DFT results

cubic Ti3Sn (Pm-3n), no spin | r2SCAN | volume 18 A^3/atom
orthorhombic VAlB (Cmcm) | r2SCAN | volume 11 A^3/atom
tetragonal PbTiO3 (P4mm), at 5 GPa | PBEsol | volume 12 A^3/atom [observed: PbTiO3 (P4mm) at ambient pressure: volume 12.67 Å³/atom (158 K, diffraction)]
orthorhombic Li2MgGeS4 (Pmn21) | r2SCAN | volume 21 A^3/atom
trigonal Ca2GaAlSi2 (P3m1) | r2SCAN+rVV10 | volume 22 A^3/atom
tetragonal Na3LiCu2S3 (P4/nmm) | r2SCAN | volume 17 A^3/atom
cubic BP, +3% biaxial strain in the (001) plane | r2SCAN | volume 12 A^3/atom [observed: unstrained BP (F-43m): volume 11.68 Å³/atom (diffraction)]
rock-salt NaCl | PET-OMAD-S (machine-learned potential) | volume 22 A^3/atom [observed: volume 22.43 Å³/atom (diffraction)]
cubic Na3SbSe4 (I-43m), +0.5% biaxial strain in the (001) plane | revPBE | volume 29 A^3/atom [observed: unstrained Na3SbSe4 (I-43m): volume 26.38 Å³/atom (diffraction)]
trigonal TaZr2C2N (P3m1) | r2SCAN | volume 12 A^3/atom
cubic WF3 (Pm-3m) | HSE06 | volume 17 A^3/atom
orthorhombic LaIrH5 (Immm) | r2SCAN | volume 10 A^3/atom
MgAlVO4 (P41) | r2SCAN+U | volume 10 A^3/atom
monoclinic Cd4TeS3 (Cm) | PBEsol | volume 27 A^3/atom
monoclinic RbBaVS4 (P21/m) | PBE | volume 31 A^3/atom
PSBr (Ama2) | r2SCAN+D4 | volume 29 A^3/atom
orthorhombic PbSbO2I (Cmcm) | r2SCAN+rVV10 | volume 22 A^3/atom
rhombohedral NaAcO2 (R-3m) | r2SCAN | volume 18 A^3/atom
hexagonal Li3Sb (P63/mmc) | PBE | volume 20 A^3/atom [observed: volume 19.88 Å³/atom (diffraction)]
La3HgN (Imma) | r2SCAN | volume 27 A^3/atom
tetragonal MgCdSe2 (P-4m2) | PBEsol | volume 27 A^3/atom
orthorhombic Al3CrO6 (Cmc21) | r2SCAN+U | volume 9 A^3/atom
orthorhombic Ba2ZnSb2 (Ibam) | r2SCAN+rVV10 | volume 36 A^3/atom [observed: volume 35.37 Å³/atom (200 K, diffraction)]
rhombohedral LiCrO2 (R3m) | r2SCAN+rVV10 | volume 9 A^3/atom [observed: LiCrO2 (R-3m): volume 8.76 Å³/atom (diffraction)]
zinc-blende BeS (F-43m), +1.5% uniaxial strain along [111] | PET-OMAD-S (machine-learned potential) | volume 14 A^3/atom
trigonal Ti3NbGa2 (P-3m1) | r2SCAN | volume 16 A^3/atom
Ba2La2N3Br (R-3m) | r2SCAN+rVV10 | volume 23 A^3/atom
sudburyite (PdSb) (P63/mmc) | r2SCAN | volume 21 A^3/atom [observed: volume 20.10 Å³/atom (diffraction)]
tetragonal ThPtSi (I41md) | r2SCAN | volume 21 A^3/atom
orthorhombic ThNiC2 (Amm2) | r2SCAN | volume 13 A^3/atom
rhombohedral CsPbF3 (R3m) | r2SCAN+rVV10 | volume 26 A^3/atom [observed: CsPbF3 (Pm-3m): volume 21.77 Å³/atom (diffraction)]
monoclinic GaTeI (P21/c) | rev-vdW-DF2 | volume 35 A^3/atom